Simulation summary

In the lab, TiAl (δ) shows a standard entropy of 52.3 J/(mol K) (298 K). In the lab, TiAl (L1_0, P4/mmm) shows a linear thermal expansion coefficient of 11 10⁻⁶/K. We ran DFT (PBEsol) on γ-titanium aluminide (TiAl) and found that its α<sub>V</sub>/3 (300 K) is 9.197 ppm/K, its overall Grueneisen parameter (T = 300 K) is 1.386, its C<sub>p</sub>(300 K) is 46.14 J/(mol K) and its entropy at 298.15 K is 49.02 J/(mol K).
As measured, Ag (Fm-3m) has a linear thermal expansion coefficient of 19 10⁻⁶/K (>99% pure), a Grüneisen parameter of 2.38 (fcc, 293 K), a heat capacity of 25.2 J/(mol K) (fcc, 293 K) and a standard entropy of 10.2 cal/(mol K) (298 K, heat capacity integration). When face-centered cubic silver (Ag) is calculated with PET-OMAD-S (machine-learned potential), the α<sub>V</sub>/3 (300 K) is 17.05 ppm/K, the overall Grueneisen parameter (T = 300 K) is 2.372, the C<sub>p</sub>(300 K) is 25.12 J/(mol K) and the entropy at 298.15 K is 40.65 J/(mol K).
When ZrTi3N4 (space group Pm-3m) is calculated with DFT (PBEsol), the α<sub>V</sub>/3 (300 K) is 6.890 ppm/K, the overall Grueneisen parameter (T = 300 K) is 1.861, the C<sub>p</sub>(300 K) is 155.20 J/(mol K) and the entropy at 298.15 K is 132.80 J/(mol K).
Measurements on Pb (Fm-3m) find a linear thermal expansion coefficient of 29 10⁻⁶/K (293 K, selected literature value), a Grüneisen parameter of 2.78 (thermodynamic identity), a heat capacity of 26.5 J/(mol K) (293 K, approximate) and a standard entropy of 64.81 J/(mol K) (298.15 K). We ran PET-OMAD-S (machine-learned potential) on lead (Pb) (space group Fm-3m) and found that its α<sub>V</sub>/3 (300 K) is 31.45 ppm/K, its overall Grueneisen parameter (T = 300 K) is 2.674, its C<sub>p</sub>(300 K) is 26.72 J/(mol K) and its entropy at 298.15 K is 64.95 J/(mol K).